Calculated properties

According to DFT-r2SCAN, AlMoW2 (P4_2/mmc, no. 131) has a 5d-projected electron count per W site in the occupied bands of 5.0, an occupied W 5d band center relative to the Fermi level of -2.93 eV, a 4d-projected electron count per Mo site in the occupied bands of 5.3, an occupied Mo 4d band center relative to the Fermi level of -2.85 eV, a 3p-projected electron count per Al site in the occupied bands of 2.3 and an occupied Al 3p band center relative to the Fermi level of -3.65 eV.

At the DFT-r2SCAN level, the (110) surface of Hf4TiN5 (I4/m) (ending in HfN over HfN, HfN and TiN) shows a WF of 2.94 eV.

According to DFT-r2SCAN, MoAl2Sr3O9 (P-3m1, no. 164) has a distance to the convex hull of 2 meV/atom, a cohesive energy per atom of 5.98 eV/atom and a mass density of 5.44 g/cc.

According to CCSD(T) embedded in RPA+, diffusion of interstitial iron in bulk 2H-molybdenum(IV) sulfide (charge state 0, unpaired electrons: 2) (remark: By the program's test, r2SCAN's top is a crossing of two electronic states, and not a smooth saddle; In r2SCAN, at the highest saddle, 1.0 electrons are in levels that lie above the host's conduction edge or under 0.15 eV below it, so they may be the host's, and the defect may not hold this charge there; In earlier runs, with structures that HSE06 relaxed itself, its barrier was 0.41 eV, so r2SCAN's may not suit this or the later methods; HSE06's gap at that k-point is only 0.38 eV in one structure, and the RPA is unsure at small gaps; The program warned of gap_may_close; The region's orbitals weren't clearly set apart from the rest in both structures, so the two regions may not be alike; It changes RPA+ by unusually much, and no larger region or basis confirmed that; The program warned of embedding_open_shell_cut and gap_may_close; this method missed its lab check) has a (0 0 1) in-plane migration barrier of 0.74 eV.

According to DFT-r2SCAN, Ti2Mn2CoRhSi2 (P-4m2) has a bulk modulus K of 239 GPa.

At the MACE-MPA-0 (machine-learned potential) level, MnVNbZr (Pmma, no. 51) (SL with (m, n) = (2, 2)) shows a ΔEf of 0.00 eV/atom.

At the r2SCAN with HSE06 band edges level, Ba on N-terminated diamond(110) (remark: this method failed its lab check) shows an electron injection barrier of 2.41 eV and a hole injection barrier of 2.88 eV.

According to r2SCAN+rVV10, wurtzite AlSb (P63mc) has an average frequency weighted by the Al partial VDOS of 278 cm⁻¹ and an average frequency weighted by the Sb partial VDOS of 121 cm⁻¹.

At the DFT-HSE06 level, NiCa2IO6 (P2_1/c, no. 14) shows a calculated band gap of 0.13 eV.

According to DFT-r2SCAN, Cd3Ru2Y (P6/mmm, no. 191) has an average volume per atom of 19.9 Å3/atom.

At the DFT-r2SCAN level, a dilute Hf solute in MnPt (P4/mmm) (remark: it replaces Mn) shows a solution energy at the solubility limit of 0.53 eV, a relaxation volume ΔV_rel of 8.2 Å³ per solute atom and an impurity moment μ_imp of 0.2 μ_B.

At the r2SCAN with HSE06 band edges level, a zirconium-on-calcium antisite defect in lakargiite (calcium zirconium oxide) (at the allowed chemical potentials that minimize its formation energy) (remark: further charges may be stable) shows a defect formation energy E^f for a mid-gap Fermi level of -2.67 eV.

At the r2SCAN+U level, TiCrCsF6 (C2, no. 5) shows a magnetic moment on the chromium atom of 3.12 μ_B and a magnetic moment on the titanium atom of 0.72 μ_B.

At the DFT-r2SCAN level, the (101) surface of ScCoGe (Pnma) (remark: on (101), with the saddle 0.73 eV below the gas) shows an activation barrier Ea for dissociative adsorption of H2O(g) calculated with the r2SCAN functional of 0.00 eV.

At the DFT-r2SCAN level, AuPdAgO4 (Imma, no. 74) shows a dNN(Pd–O) of 2.01 angstrom, a dNN(Au–O) of 2.05 angstrom and a dNN(Ag–O) of 2.19 angstrom.

At the r2SCAN+rVV10 level, Bi5Sc6Te (C2/m, no. 12) shows a bulk modulus K of 67 GPa.

At the DFT-r2SCAN level, GaBiO3 (P2_1/c, no. 14) shows a me* (DOS) of 1.6 m_e, an electron effective density of states (Nc) at room temperature of 5.3e+19 cm⁻³, an energy separation between the two lowest conduction bands of 0.55 eV, a hole mass of 2.9 m_e, a density-of-states mass md* for holes of 6.2 m_e and a valence band effective density of states Nv at room temperature of 3.9e+20 cm⁻³.

At the DFT-r2SCAN level, Al2CaSi6O16 (P1, no. 1) (remark: signs depend on the cell's orientation) shows a second-order nonlinear coefficient d16 of -0.19 pm/V, a second-order nonlinear coefficient d13 of 0.12 pm/V, a second-order nonlinear coefficient d11 of -0.11 pm/V, a second-order nonlinear coefficient d31 of -0.07 pm/V, a second-order nonlinear coefficient d23 of -0.05 pm/V and a second-order nonlinear coefficient d22 of 0.04 pm/V.

At the HSE06+SOC level, electrons in the conduction band of SiOF2 (Pnna, no. 52) shows an absolute Seebeck coefficient S(T = 900 K) at doping level N = 1e+18 cm⁻³ of -575 μV/K, an absolute Seebeck coefficient S(T = 900 K) at doping level N = 1e+19 cm⁻³ of -378 μV/K and an absolute Seebeck coefficient S(T = 900 K) at doping level N = 1e+20 cm⁻³ of -191 μV/K.

At the r2SCAN+rVV10 level, LiBrO4·3H2O (P6_3mc, no. 186) shows a Vzz at the Li nucleus of 0.023 ×10²¹ V/m², an EFG asymmetry (Li) of 0.00, a magnitude of CQ(Li) of 0.023 MHz, a highest-frequency Li NQR line of 0.011 MHz, a Vzz at the H nucleus of 3.91 ×10²¹ V/m² and an EFG asymmetry (H) of 0.12.

According to r2SCAN+rVV10, Pd(001) on Mo2C(111) (ζ-Fe2N structure) has an interface separation energy of 4.04 J m⁻², a work of adhesion Wad (at most 2γ_metal) of 4.04 J m⁻², an equilibrium contact angle of 22 deg and an interlayer distance at the interface of 1.39 angstrom.

At the r2SCAN+rVV10 level, MnSb4S7 (C2/m, no. 12) shows a Mn-projected spin moment magnitude from a calculation with spin-orbit coupling of 4.25 μ_B.

According to DFT-HSE06, AlPt2MgBa (I-4m2, no. 119) has a ΔEf of -0.91 eV/atom.

According to r2SCAN+rVV10 with HSE06 band edges, a BiOBr/PtTe2 heterobilayer (remark: unreliable, as it has next to no gap; this method failed a lab check: barrier for holes) has a valence band offset Ev(PtTe2) − Ev(BiOBr) of 3.36 eV.

At the DFT-r2SCAN level, the B–W antisite pair in α-tungsten monoboride (charge: 0) (remark: ends as another defect, in which an exchanged atom lies far from the site that it was given) shows a defect formation energy E_form of a closely spaced antisite pair of 8.73 eV.

At the DFT-r2SCAN level, Na5IO4Cl2 (Amm2, no. 38) shows a distance to the convex hull of 94 meV/atom, a cohesive energy per atom of 3.23 eV/atom, a mass density of 2.70 g/cc and an E_form (SOC) of -1.504 eV/atom.

At the DFT-r2SCAN level, Mo4TaC (P4/nmm, no. 129) shows an average volume per atom of 14.2 Å3/atom.

At the rMS-RPBEl level, CaSr2Ba3O6 (C2, no. 5) shows a calculated band gap of 2.85 eV.

According to DFT-r2SCAN, Zn2PdNi (P4/mmm, no. 123) has a bulk modulus K of 165 GPa.

At the DFT-PBEsol level, silver metagermanate (Ag2GeO3) (P2_12_12_1, no. 19) shows an average volume per atom of 14.0 Å3/atom.

According to DFT-r2SCAN, the WNdLaO6(1 1 6) surface (I4_1cd, no. 110) has a surface formation energy of 0.68 J m⁻².

In experiments on PdMg (Pm-3m), the volume is 15.19 Å³/atom (diffraction). According to DFT-PBEsol, PdMg (R-3m) has an average volume per atom of 15.5 Å3/atom.